{"compound": "Mn2CrTi3(PO4)6", "space_group": "R3", "method": "r2SCAN+U", "nearest neighbours (P–O) [Å]": 1.50, "nearest neighbours (Ti–O) [Å]": 1.86, "nearest neighbours (Cr–O) [Å]": 1.94, "nearest neighbours (Mn–O) [Å]": 2.22}
{"compound": "orthorhombic CuBSe₂", "space_group": "Pna2₁", "system": "B on the Se site (BSe), 4a site, fractional coordinates 0.11, 0.14, 0.61, growth limit where the defect forms most readily", "method": "r2SCAN with HSE06 band edges", "remark": "further charges may be stable", "formation energy with Fermi level at valence band top (charge +1) [eV]": 2.83, "formation energy with Fermi level at valence band top (charge -1) [eV]": 3.36, "formation energy with Fermi level at valence band top (charge -2) [eV]": 5.16, "formation energy with Fermi level at valence band top (charge -3) [eV]": 6.94}
{"compound": "KSrVO4", "space_group": "Pnma", "experimental value": "volume 15.30 Å³/atom (diffraction)", "method": "r²SCAN", "volume [Å³/atom]": 15.4}
{"compound": "hexagonal LaAuSi", "space_group": "P6₃/mmc", "method": "TM", "formation energy [eV/atom]": -0.85}
{"compound": "CdInAsS", "space_group": "R3m", "system": "at 300 K", "method": "r2SCAN+rVV10", "lattice thermal conductivity [W/(m K)]": 13, "isotopically pure lattice thermal conductivity [W/(m K)]": 13, "lattice thermal conductivity in 100 nm grains [W/(m K)]": 5.4, "lattice thermal diffusivity [mm²/s]": 8.9, "isochoric heat capacity [MJ/(m³ K)]": 1.46, "heat capacity weighted anharmonic linewidth percent of frequency": 1.1}
{"compound": "Ibam Ba2ZnAs2(110) on P4/nmm AgLaOS(102)", "method": "r2SCAN+rVV10 with HSE06 band edges", "valence offset (film less substrate) [eV]": 1.26, "conduction offset (film less substrate) [eV]": -0.02}
{"compound": "rhombohedral La₃YTi₄O₁₄", "space_group": "R3̄m", "method": "r²SCAN", "elastic constant (C11) [GPa]": 313, "elastic constant (C12) [GPa]": 130, "elastic constant (C13) [GPa]": 125, "elastic constant (C33) [GPa]": 344, "elastic constant (C44) [GPa]": 101, "elastic constant (C14) [GPa]": 4.7}
{"compound": "monoclinic KAgP₂O₆", "space_group": "P2₁/c", "method": "r²SCAN", "remark": "without LO-TO splitting", "highest zone-center phonon frequency [cm-1]": 1270}
{"compound": "monoclinic Pb₆STe₅", "space_group": "C2/m", "system": "(010) biaxial strain, ε∥ = +2%, ε⊥ = 0", "method": "r²SCAN", "hole mass (harmonic mean over directions) [m_e]": 0.173, "energy relative to the unstrained cell [meV/atom]": 8.069, "mean in-plane stress, positive in tension [GPa]": 1.869}
{"compound": "tetragonal La₂Rh₃ZnSb₄", "space_group": "P4̄m2", "method": "r²SCAN", "field gradient Vzz (La) [×10²¹ V/m²]": -3.16, "field gradient's asymmetry (La)": 0.70, "quadrupole coupling size (La) [MHz]": 15.8, "highest NQR line (La) [MHz]": 3.20, "field gradient Vzz (Zn) [×10²¹ V/m²]": -2.27, "field gradient's asymmetry (Zn)": 0.00}
{"compound": "tetragonal YNi₂B₂C", "space_group": "I4/mmm", "experimental value": "bulk modulus 200 GPa (298 K, compression under pressure)", "method": "LAK", "bulk modulus [GPa]": 180}
{"compound": "orthorhombic MoRh₂Ir", "space_group": "Amm2", "method": "r²SCAN", "permittivity at 633 nm (ε1)": 9.7, "permittivity at 633 nm (ε2)": 53}
{"compound": "trigonal FeCo₂Pd", "space_group": "P3m1", "method": "r²SCAN", "density of states within about 0.2 eV of the Fermi level [states/eV per atom]": 0.811, "mean Fermi velocity [10⁵ m/s]": 3.382, "spin polarisation near the Fermi level [%]": -66.97, "largest spin moment on one atom [μB]": 3.070, "orbital moment of the most magnetic element [μB]": 0.064}
{"compound": "In12Bi3Sb", "space_group": "P4/mmm", "method": "r2SCAN+rVV10", "reflectance (450 nm) [%]": 78, "reflectance (550 nm) [%]": 79, "reflectance (633 nm) [%]": 83, "reflectance (650 nm) [%]": 83}
{"compound": "tetragonal GeSi₂", "space_group": "I4₁/amd", "method": "HSE06", "calculated smallest direct gap [eV]": 1.082}
{"compound": "tetragonal HfZrSi₂O₈", "space_group": "I4̄m2", "method": "DD-r2SCANH with spin-orbit coupling", "calculated band gap [eV]": 7.86}
{"compound": "Sr3Al2As3P", "space_group": "C2", "system": "+2.4% uniaxial strain along [100]", "method": "r2SCANh", "calculated smallest direct gap [eV]": 1.978}
{"compound": "tetragonal Sc₄Ir₃Pt", "space_group": "P4/mmm", "method": "r²SCAN", "nearest neighbours (Sc–Ir) [Å]": 2.78, "nearest neighbours (Sc–Pt) [Å]": 2.83}
{"compound": "Si(NH3)2F4·2NH3", "space_group": "Cmce", "method": "r2SCAN+rVV10", "distance to the next valence band [eV]": 0.00}
{"compound": "monoclinic C₃H₃BrN₂S₃", "space_group": "P2₁/m", "system": "(001) biaxial strain, ε∥ = -1.5%, ε⊥ = 0", "method": "r2SCAN+D3(BJ)", "mean distance to the nearest neighbour [Å]": 1.379, "shortest distance from S to its first shell of neighbours [Å]": 1.635, "longest distance from S to its first shell of neighbours [Å]": 1.800}
{"compound": "orthorhombic Sr₈MgIn₂", "space_group": "Immm", "system": "(0 0 1) surface plane, thickness t = 16.1 Å", "method": "optB88-vdW", "density of states within about 0.2 eV of the Fermi level [states/eV per atom]": 0.756}
{"compound": "diamond cubic Si", "space_group": "Fd-3m", "system": "Al on Si's site next to As on Si's site", "method": "HSE06", "binding energy (positive if they attract) (Al_Si(-1) + As_Si(+1) → Al_Si–As_Si(0)) [eV]": 0.82}
{"compound": "RuPdCuGe", "space_group": "F-43m", "method": "r²SCAN", "states at the Fermi level per eV per atom of its element (Ru 4d)": 1.00, "states at the Fermi level per eV per atom of its element (Pd 4d)": 0.24, "states at the Fermi level per eV per atom of its element (Cu 3d)": 0.17, "states at the Fermi level per eV per atom of its element (Ge 4s)": 0.016, "states at the Fermi level per eV per atom of its element (Ge 4p)": 0.11}
{"compound": "Cu2ZnSiS4", "space_group": "Pmn21", "system": "Cu vacancy", "method": "DD-RSH-CAM", "transition level above valence band (0/-1) [eV]": 0.16, "transition level below conduction band (0/-1) [eV]": 3.14}
{"compound": "hexagonal ReB₄", "space_group": "P6₃/mmc", "method": "B3LYP, Reuss's bound, as under hydrostatic pressure", "bulk modulus [GPa]": 301}
{"compound": "tetragonal ZrInZn₂", "space_group": "I4̄m2", "method": "MACE-MPA-0 (machine-learned potential)", "lowest optical phonon at the zone centre (negative if imaginary) [cm⁻¹]": 44.33}
{"compound": "FeAu3O6", "space_group": "C2/m", "system": "at 600 K", "method": "r2SCAN+U", "median speed (heat carriers along the best direction) [km/s]": 2.5, "median lifetime (heat carriers along the best direction) [ps]": 8.4}
{"compound": "Ti2GaSn", "space_group": "I-4m2", "method": "PBEsol", "bulk modulus [GPa]": 120}
{"compound": "La3Co2Zn2", "space_group": "C2/m", "method": "r²SCAN", "log moment slope with log volume": 0.99, "hydrostatic bulk modulus [GPa]": 51.0}
{"compound": "orthorhombic Nb₂BC", "space_group": "Amm2", "system": "same cell size and shape as V₂BC", "method": "r²SCAN", "density of states within about 0.2 eV of the Fermi level [states/eV per atom]": 0.289, "mean Fermi velocity [10⁵ m/s]": 7.801}
{"compound": "rhombohedral V₅Ga₂C₃", "space_group": "R3̄m", "method": "r²SCAN", "electrons per atom (filled shells, C 2p)": 3.3, "band centre from the Fermi level (filled shells, C 2p) [eV]": -4.77}
{"compound": "orthorhombic SrLaAgS₃", "space_group": "Pnma", "method": "r²SCAN", "energy above hull [meV/atom]": 34, "cohesive energy [eV/atom]": 4.80, "density [g/cm³]": 4.96}